Calculated properties

In1 Mg1 Sc1 Zr1 (Pmmm) | r2SCAN | theoretical E$_{g}$: 0.00 eV
Rb2KNb3O9 (P3m1) | revPBE0 | theoretical E$_{g}$: 4.86 eV
Cu2 Mg1 O2 Se2 Sr2 (I4/mmm) | r2SCAN | theoretical E$_{g}$: 1.71 eV
Au2 In7 Sr3 (C2/m), (100) facet, 10.0 Å thick layer | HSE06 | theoretical E$_{g}$: 0.00 eV
Ir1 La2 Ni4 Sb3 (P-4m2) | HSE06 | theoretical E$_{g}$: 0.00 eV
scheelite zirconium germanate | HSEsol | theoretical E$_{g}$: 5.88 eV
Sc1 Te1 Y1 (P4/nmm) | HSE06 | theoretical E$_{g}$: 0.00 eV
MgFeRuP2 (I-4m2) | HSE06 | theoretical E$_{g}$: 0.00 eV
InS (indium monosulfide) (Pnnm) | r2SCAN | theoretical E$_{g}$: 1.79 eV; vs observed: band gap 1.9 eV (orthorhombic)
Au2 Mg3 Zn1 (P4/mmm), (101) facet, 9.4 Å thick layer | HSE06 | theoretical E$_{g}$: 0.00 eV
Cd1 Mg1 Pb2 Se6 Sn2 (C2) | HSE06 | theoretical E$_{g}$: 0.67 eV
NH4YbCl3 (R3) | HSE06 | theoretical E$_{g}$: 2.71 eV
M'-YTaO4 (P2/c), +3.6% shear strain between [100] and [010] | rev-vdW-DF2 | theoretical E$_{g}$: 4.16 eV; vs observed: YTaO4 (P2/c): optical gap 5.1 eV (at an unstated temperature, from absorption and luminescence, on a powder)
As2 Mg1 O6 (P-31m) | GW (G0W0 from r2SCAN) | theoretical E$_{g}$: 6.20 eV
hexagonal yttrium indium oxide (P6$_{3}$cm) | G0W0 with spin-orbit coupling | theoretical E$_{g}$: 4.00 eV; vs observed: band gap 3.8 eV (powder, diffuse reflectance edge)
Cu2 Sn1 Te3 (Imm2), +1.6% biaxial strain in (001), no Poisson relaxation | PBEsol | theoretical E$_{g}$: 0.00 eV